Crystal; Space group; System; observed; Functional; Remark; Result
orthorhombic C4H6FeO6; P2_12_12_1; -; -; DFT-HSE06; -; magnitude of the largest Fe magnetic moment within atomic spheres 3.46 Bohr magnetons
Sr4PdIn3; Pmm2; -; -; DFT-r2SCAN; -; "palladium electric field gradient (Vzz) -8.69 ×10²¹ V/m²; asymmetry parameter of the electric field gradient at Pd 0.40; magnitude of the Pd quadrupole coupling constant 139 MHz; highest pure quadrupole resonance frequency of palladium 40.4 MHz"
V3Cr2Ni; P4/mmm; -; -; DFT-r2SCAN; -; "elastic modulus c11 264 GPa; elastic modulus c12 94.5 GPa; elastic modulus c13 86.7 GPa; elastic modulus c33 275 GPa; elastic modulus c44 55.0 GPa; elastic modulus c66 68.5 GPa"
orthorhombic Nb3GeB; Cmcm; -; -; DFT-r2SCAN; -; "interband imaginary permittivity ε″ at 3 eV 17; interband imaginary permittivity ε″ at 5 eV 11"
zincblende zinc sulfide; F-43m; -; volume = 20.51 Å³/atom (diffraction); rVV10; -; average volume per atom 20 Å³ per atom
amorphous Co66B20P14; -; -; -; DFT-r2SCAN; a learned potential made the glass; density ρ 7.74 g cm⁻³
tetragonal BaZrN2; P4/nmm; -; -; AMSET without the carriers' screening of phonons (r2SCAN's bands fitted to HSE06's, with spin-orbit coupling); -; "AMSET hole drift mobility at T = 600 K 7 cm²/Vs; p-type PF_max (AMSET, 600 K) 13.2 μW/(cm K²); p-type Seebeck coefficient S (10¹⁹ cm⁻³, 600 K, AMSET) 416 μV K⁻¹; p-type zT_max at 600 K for an assumed κ_lat 0.41; hole drift mobility along the second-best axis at T = 600 K from AMSET 10 cm²/Vs; hole POP scattering rate at 600 K (undoped crystal) 315.4 per ps"
orthorhombic Ca2ZnWN4; Pmn2_1; -; -; DFT-r2SCAN; without LO-TO splitting; highest optical phonon frequency at Γ 915 cm-1
monoclinic Ge2SbTe4; C2/m; -; -; r2SCAN+rVV10; -; "colour parameter L* 81; CIE 1976 a* coordinate -2; color parameter b* -2; CIELAB chroma C* 3"
orthorhombic Ba5Pt; Pmma; -; -; DFT-r2SCAN; -; "maximum ρλ over the transport axes 97.6 ×10⁻¹⁶ Ω m²; spin polarization of the current 18 %"
cubic HfTi7N8; Fm-3m; (110) surface, terminated by half a layer of Ti4N4 over HfTi3N4; -; DFT-r2SCAN; -; "outward relaxation of surface N atoms relative to the slab center -0.16 Å; outward relaxation of surface Ti atoms relative to the slab center -0.26 Å"
monoclinic AgTaS3; P2_1/m; -; -; r2SCAN+rVV10; -; "Bader volume averaged over Ag sites 19.9 Å3; Bader volume averaged over Ta sites 11.9 Å3; Bader volume averaged over S sites 21.7 Å3"
tetragonal K2BeGeTe4; I-4; -; -; DFT-HSE06; -; "computed maximum bandgap in the neighbourhood of the Fermi energy 1.678 eV; computed electronic gap between occupied and empty levels 1.678 eV"
orthorhombic Sr2SnTe3Se; Ama2; -; -; DFT-PBEsol; -; average volume per atom 34 Å³ per atom
monoclinic Sr3Mg2In9; C2/m; neutral Mg-site vacancy, 28-atom simulation cell; -; DFT-r2SCAN; -; density of states within about 0.4 eV of the Fermi energy 0.356 states/eV per atom
monoclinic PrGdCl3; C2/m; -; -; r2SCAN+rVV10; -; energy offset ΔE to the next same-spin valence band 0.14 eV
tetragonal NbRu4Zn2Ge; P4/mmm; -; -; DFT-PBEsol; without LO-TO splitting; highest optical phonon frequency at Γ 263 cm-1
orthorhombic zinc orthoarsenite; Pbam; -; volume = 15.58 Å³/atom (diffraction); DFT-r2SCAN; -; average volume per atom 16 Å³ per atom
AlGaN2(010) [wurtzite (10-10)]/ScTaO4(010) heterointerface; -; -; -; r2SCAN+rVV10 with HSE06 band edges; -; "valence band offset of AlGaN2 with respect to ScTaO4 1.73 eV; conduction band offset of AlGaN2 with respect to ScTaO4 0.32 eV"
tetragonal Ti2NiPdCu2Ga2; P-4m2; -; -; DFT-r2SCAN; -; "per-atom electron population of the occupied Cu(3d) states 9.7; DOS-weighted average of E − EF over occupied Cu 3d states -3.55 eV; per-atom electron population of the occupied Ga(4s) states 1.2; DOS-weighted average of E − EF over occupied Ga 4s states -7.46 eV; per-atom electron population of the occupied Ga(4p) states 2.8; DOS-weighted average of E − EF over occupied Ga 4p states -3.45 eV"
rutile-type manganese(II) fluoride; -; -; formation enthalpy = -856.2 kJ/mol (powder, 298 K, solid-electrolyte emf against Ni/NiF2); BEEF-vdW, with its ensemble's spread; -; formation enthalpy -2.6 eV per atom
tetragonal BaCuPS4; I-4; Co atom occupying a Cu lattice site, 1/4 substitution; -; DFT-r2SCAN; doubtful: the run may have ended in a false, metastable or unconverged electronic or spin state; mean distance between the dopant and its 4 nearest neighbours 2.238 Å
orthorhombic Ca5Sn2; Cccm; -; -; DFT-r2SCAN; -; average energy of a set of vacancies 0.89 eV
hexagonal lanthanum bromide; -; -; cohesive energy = 4.32 eV per atom (heats of formation), density = 5.1 g/cm³; r2SCAN+rVV10; -; "E_hull 0.0 meV/atom; atomisation energy per atom 4.47 eV per atom; density ρ 5.08 g cm⁻³"
trigonal Ba3HfTiSnO9; P3m1; -; -; PBE0+SOC; -; computed minimum direct band gap 5.430 eV
cubic scandium oxide; -; N atom occupying an O lattice site; -; DFT-HSE06; -; "spin magnetic moment in the +4 charge state 1 Bohr magnetons; spin magnetic moment in the +2 charge state 1 Bohr magnetons; spin magnetic moment in the 0 charge state 1 Bohr magnetons; spin magnetic moment in the -1 charge state 0 Bohr magnetons"
C10H6Br2Cl4CuN2; C2/c; -; -; r2SCAN+rVV10; -; net magnetization 0.0 μB per atom
CoNi5; P4/mmm; -; -; DFT-PBEsol; -; "unit cell dimension a 2.442 Å; c-axis lattice parameter 10.44 Å; density ρ 9.396 g cm⁻³; average nearest-neighbor distance ⟨dNN⟩ 2.442 Å; shortest Co–neighbor distance in the first coordination shell 2.442 Å; d_max from Co to its first coordination shell 2.444 Å"
SrSiO3; P-1; at 300 K; -; DFT-r2SCAN; -; "κL along a 2.2 W/(m K); κL,b 2.4 W/(m K); c-axis phonon thermal conductivity kph 2.3 W/(m K)"
orthorhombic BaMgMnTe3; Cmcm; -; -; r2SCAN+rVV10 shifted to the HSE06 gap; -; "computed absorption onset relative to the band gap 0.42 eV; direct absorption onset at α = 10 μm⁻¹ 2.96 eV; absorption coefficient at 589 nm from direct transitions 0.00 per μm; ideal solar conversion efficiency of a 0.5 micron thick PV cell without phonon-assisted absorption 12.4 %"
orthorhombic Fe2CoSn3; Cmmm; -; -; WC; doubtful: the result may owe much to the strain of another method's geometry; net magnetization 0.6 μB per atom
monoclinic dilead molybdate; C2/m; (11-1) surface, terminated by Pb over O, from the bulk band edges; -; DFT-r2SCAN; -; surface electron affinity χ 2.0 eV